Simulation summary

C$_{15}$H$_{12}$ClN$_3$O$_4$ (Cc) by r2SCAN+rVV10 => per-atom electron population of the occupied C(2p) states 2.7, occupied C 2p band center relative to the valence band maximum -5.08 eV, per-atom electron population of the occupied H(1s) states 0.7, occupied H 1s band center relative to the valence band maximum -6.00 eV, per-atom electron population of the occupied O(2p) states 4.4, occupied O 2p band center relative to the valence band maximum -3.78 eV
L10 FeNi (P4/mmm) by r2SCAN, quasi-harmonic to first order => mean linear thermal expansion coefficient at 300 K from r2SCAN 12.58 ×10⁻⁶ K⁻¹, r²SCAN mean coefficient of linear thermal expansion (CLTE) between 300 and 1000 K 13.6 ×10⁻⁶ K⁻¹, r2SCAN Grüneisen parameter γ at 300 K 2.07, thermal pressure coefficient αK_T at 300 K calculated with r²SCAN 7.14 MPa/K
Ni$_2$C (I4/mcm), at 8 GPa by r²SCAN => frequency of the lowest Γ-point optical mode (negative values denote imaginary frequencies) -143.2 1/cm
rutile NiF$_2$ (P4$_2$/mnm) by revPBE+D3 (remark: D3 may have made this false) => bulk modulus K 107 GPa; vs observed: bulk modulus = 119 GPa
La$_6$CoPd$_2$ (P2$_1$/c) by r²SCAN => theoretical E$_g$ 0.00 eV
Ca2NBr (R-3m), (10-11) surface, ending in half a plane of Br over Ca by r²SCAN => surface formation energy 0.70 J m⁻²
La$_4$GeTe$_3$ (I4/mmm) by r2SCAN+rVV10 => mean net atomic charge of La from Bader analysis 1.53 e, mean net atomic charge of Ge from Bader analysis -1.88 e, mean net atomic charge of Te from Bader analysis -1.41 e
arsenolite (As$_4$O$_6$) (Fd$\bar{3}$m) by r2SCAN+rVV10 => enthalpy of formation -1.29 eV per atom; vs observed: formation enthalpy = -314 kcal/mol (octahedral, 298 K)
BaBiSe$_2$F (P4/nmm), +1.5% uniaxial strain along [110], other dimensions held by HSE (remark: doubtful: two programs disagree under PBEsol) => hole effective mass (harmonic mean over directions) 0.252 m_e
C$_3$H$_5$N$_4$NaO$_6$ (P2$_1$/c) by r2SCAN+rVV10 shifted to the HSE06 gap => refractive index for 589 nm light polarised at an angle of 29° to the a-axis 1.46, refractive index n$_b$ at 589 nm 1.76, principal refractive index at 589 nm (axis inclined 33° to c) 1.81
SrCaTe$_2$ (P4/mmm) by DD-PBE0 => theoretical E$_g$ 2.52 eV
La$_4$NiAl$_3$O$_{12}$ (I4/mmm) by r2SCAN+U => energy above the hull (EAH) 34 meV/atom, mass density 6.72 g/cm³
4H-ZnSe by r²SCAN => frequency of the most intense Raman mode 213 1/cm, percentage contribution of the strongest mode to the total integrated Raman intensity 29, absolute Raman efficiency of the dominant peak 7.9 ×10⁻⁹ per cm per sr, differential Raman cross section per unit volume summed over all lines 27 ×10⁻⁹ per cm per sr, mean ε$_∞$ 6.35; vs observed: ZnSe (cubic, F-43m): electronic permittivity = 5.9
NbFe4Au (F-43m) by MACE-MPA-0 (machine-learned potential) => bulk modulus K 179 GPa
Tl$_2$C$_2$O$_4$ (P2$_1$/c), electrons by r2SCAN with spin–orbit coupling => thermopower at 600 K for a doping level of 1e+18 cm⁻³ -730 μV K⁻¹, thermopower at 600 K for a doping level of 1e+19 cm⁻³ -532 μV K⁻¹, thermopower at 600 K for a doping level of 1e+20 cm⁻³ -336 μV K⁻¹, thermopower at 600 K for a doping level of 1e+21 cm⁻³ -150 μV K⁻¹
K$_3$Sr$_2$P (R$\bar{3}$m) by r²SCAN => shear modulus of elasticity 4 GPa, E 9 GPa
Y$_3$CoO$_6$ (Cmc2$_1$) by HSE => maximum absolute local magnetic moment on Co (atomic-sphere integration) 2.86 μB, maximum absolute local magnetic moment on O (atomic-sphere integration) 0.23 μB
Ru$_2$SeS$_3$ (P2$_1$), holes by r2SCAN with spin–orbit coupling (remark: The undoped crystal's own electrons and holes change the coefficient by 10 μV/K or more up to 10¹⁸ per cm³ at 600 K and up to 10²⁰ at 900 K, and the second set's often at heavier doping and lower temperature too. Those values, of which some even have their sign reversed, hang on the gap, and on giving electrons and holes the same relaxation time. r2SCAN usually makes a gap too narrow. HSE06 gives these bands a gap of 1.45 eV) => thermopower at 300 K for a doping level of 1e+18 cm⁻³ 749 μV K⁻¹, thermopower at 300 K for a doping level of 1e+19 cm⁻³ 551 μV K⁻¹, thermopower at 300 K for a doping level of 1e+20 cm⁻³ 357 μV K⁻¹, thermopower at 300 K for a doping level of 1e+21 cm⁻³ 179 μV K⁻¹
AgAl$_5$S$_8$ (F$\bar{4}$3m) by r²SCAN => Fröhlich α (electrons) 0.635, electron polaron binding energy 34 meV, polaronic electron mass 0.30 m_e, hole Fröhlich parameter α$_h$ 1.54, stabilisation energy of the hole polaron 84 meV, effective LO phonon energy ħω_LO 54 meV
La$_2$PdPt$_3$Al$_4$ (P$\bar{4}$m2) by r²SCAN (remark: elastically unstable) => elastic stiffness C11 162 GPa, elastic stiffness C12 87.0 GPa, elastic stiffness C13 108 GPa, elastic stiffness C33 156 GPa, elastic stiffness C44 38.0 GPa, elastic stiffness C66 -3.3 GPa
Sr$_3$In$_8$Sn$_3$ (Immm) by r²SCAN => reflectance at 450 nm 69 %, reflectance at 550 nm 67 %, reflectance at 633 nm 65 %, reflectance at 650 nm 65 %
Ca$_2$BiF (P2$_1$/c) by r2SCAN+rVV10 => K 42.7 GPa
Na$_2$Bi(AsO$_4$)(CO$_3$) (P2$_1$/m) by r2SCAN shifted to the HSE06 gap with spin–orbit coupling => direct absorption onset at α = 1 μm⁻¹ 4.35 eV, theoretical onset energy in excess of the band gap E$_g$ 0.06 eV, direct absorption onset at α = 10 μm⁻¹ 4.45 eV, α$_{dir}$(589 nm) 0.00 per μm, maximum theoretical PV efficiency for a 0.5-micrometer-thick absorber (direct absorption only) 0.0 %
Ga$_5$AlAs$_2$Sb$_4$ (P3m1), on the lattice of Ga5AlP2Sb4 by HSE => frequency of the lowest Γ-point optical mode (negative values denote imaginary frequencies) 32.60 1/cm